Simulation summary

GaYb [#221]
functional: r²SCAN
cell volume per atom: 22.6 Å3/atom
expt.: GaYb (P4/mmm): volume = 22.97 Å³/atom (diffraction)

FeSr2AsO6 [#225]
functional: r2SCAN+U
CBM effective mass: 2.80 m_e

VCd3Cl8 [#166]
functional: HSE06
calculated Eg: 3.15 eV

VCu3Te3S [#160]
functional: r²SCAN
maximum phonon frequency: 429 cm^-1
highest zone-center longitudinal optical phonon frequency: 425 cm^-1
⟨ωph⟩: 167 cm^-1
Debye temperature from the mean phonon frequency: 321 K
widest phononic band gap: 102 cm^-1
zero-point energy: 31.1 meV atom⁻¹

LuInGa2N4 [P3m1]
functional: LDA
cell volume per atom: 13.3 Å3/atom

Mg3Nb2O8 [Cmce]
functional: r²SCAN
me* (DOS): 4.9 m_e
effective density of states for electrons at T = 300 K: 2.7e+20 cm⁻³
energy difference between the first and second conduction bands: 0.03 eV
mh*: 5.2 m_e
mh* (DOS): 7.7 m_e
effective density of states at the valence band edge at 300 K: 5.4e+20 cm⁻³

MoNpKO6 [#163]
functional: r²SCAN
minimum Mo–O interatomic distance: 1.95 Å
minimum Np–O interatomic distance: 2.09 Å
minimum K–O interatomic distance: 2.76 Å

VFeCo [I4mm]
functional: r²SCAN
(ρλ)_max (worst transport axis): 11.1 ×10⁻¹⁶ Ω m²
degree of transport spin polarisation: -9 %

V2Sr3O3S4 [#173], absolute temperature 600 K
functional: r²SCAN
third-order force as a percentage of the second-order force for classical thermal displacements: 24
Γ_4ph as a percentage of Γ_total for heat-carrying phonons: 18
coherence contribution to lattice thermal conductivity in percent: 36

Al4RuBa [#51]
functional: r²SCAN
Im ε_inter at ħω = 0.5 eV: 41
Im ε_inter at ħω = 0.75 eV: 26
Im ε_inter at ħω = 1 eV: 22
Im ε_inter at ħω = 1.25 eV: 18
Im ε_inter at ħω = 1.5 eV: 13
Im ε_inter at ħω = 2 eV: 13

La4Ni3Rh [Pmm2]
functional: r²SCAN
shear modulus G: 13.8 GPa
E-modulus: 38.4 GPa
lateral contraction ratio ν: 0.39
crystal density: 7.54 g/cm³
bulk modulus (K): 59.1 GPa
universal elastic anisotropy index: 2.7

CuRbC2 [#131]
functional: r²SCAN
me* (DOS): 0.44 m_e
effective density of states for electrons at T = 300 K: 7.3e+18 cm⁻³
energy difference between the first and second conduction bands: 0.08 eV
mh*: 1.3 m_e
mh* (DOS): 8.9 m_e
effective density of states at the valence band edge at 300 K: 6.7e+20 cm⁻³

BiSnSb2 [#166]
functional: r2SCAN+rVV10
CIE 1976 lightness: 97
color coordinate a*: 0.00
colour coordinate b*: 0.00
C* value in CIELAB color space: 0.00

stillwellite-type SrBPO5, negative charge carriers (e⁻)
functional: HSE06 + spin-orbit coupling
thermopower S with 1e+18 carriers/cm³ at 600 K: -491 μV/K
thermopower S with 1e+19 carriers/cm³ at 600 K: -295 μV/K
thermopower S with 1e+20 carriers/cm³ at 600 K: -122 μV/K

InMoTi2 [#123]
functional: r²SCAN
crystal density: 7.32 g/cm³
E_compound − E_competing phases: -87 meV atom⁻¹
cohesive energy (E_coh): 4.64 eV per atom
electronic DOS g(EF): 0.66 per eV per atom

Na2Sb2C2O4F6 [#15]
functional: r2SCAN shifted to the HSE06 gap
RI at 589 nm (44° from the c axis): 1.55
refractive index n at 36° from [100] (λ = 589 nm): 1.70
real part of the refractive index for E ∥ b at 589 nm: 1.76

MgGeO3 [Pbca], Al on Ge's site, site 8c at 0.19 0.03 0.84
functional: r2SCAN with HSE06 band edges
zero-phonon energy for electron capture at a centre of charge 0: 3.48 eV

In8Pd3Ba3 [#71]
functional: r²SCAN
average Bader volume per Ba atom: 27.8 Å^3
average Bader volume per Pd atom: 25.0 Å^3
average Bader volume per In atom: 27.4 Å^3

SrRhPdP2 [I-4m2]
functional: r²SCAN
Vzz at the Sr nucleus: -1.13 ×10²¹ V/m²
asymmetry parameter η of the Sr EFG tensor: 0.00
absolute value of the nuclear quadrupole coupling constant of strontium: 8.36 MHz
highest nuclear quadrupole resonance frequency of strontium: 1.39 MHz
Vzz at the Rh nucleus: -1.70 ×10²¹ V/m²
asymmetry parameter η of the Rh EFG tensor: 0.00

TaHf2C3 [#62], neutral C vacancy, C-rich
functional: r²SCAN
energy of formation: 0.98 eV

perovskite TiCdO3 [#62]
functional: HSE06
calculated Eg: 3.75 eV
expt.: band gap = 2.8 eV (powder, diffuse reflectance)

IrRb4SbCl12 [#123]
functional: r2SCAN+rVV10
electronic density of states N(EF) with SO coupling: 0.40 per eV per atom

ScCdRbS3 [#11]
functional: r2SCAN+rVV10
Vzz at the Rb nucleus: 1.94 ×10²¹ V/m²
asymmetry parameter η of the Rb EFG tensor: 0.92
absolute value of the nuclear quadrupole coupling constant of rubidium: 6.28 MHz
highest nuclear quadrupole resonance frequency of rubidium: 3.56 MHz
Vzz at the Cd nucleus: -5.49 ×10²¹ V/m²
asymmetry parameter η of the Cd EFG tensor: 0.80

BiAu2Ag4 [#63]
functional: r²SCAN
shear modulus G: 22 GPa
E-modulus: 60 GPa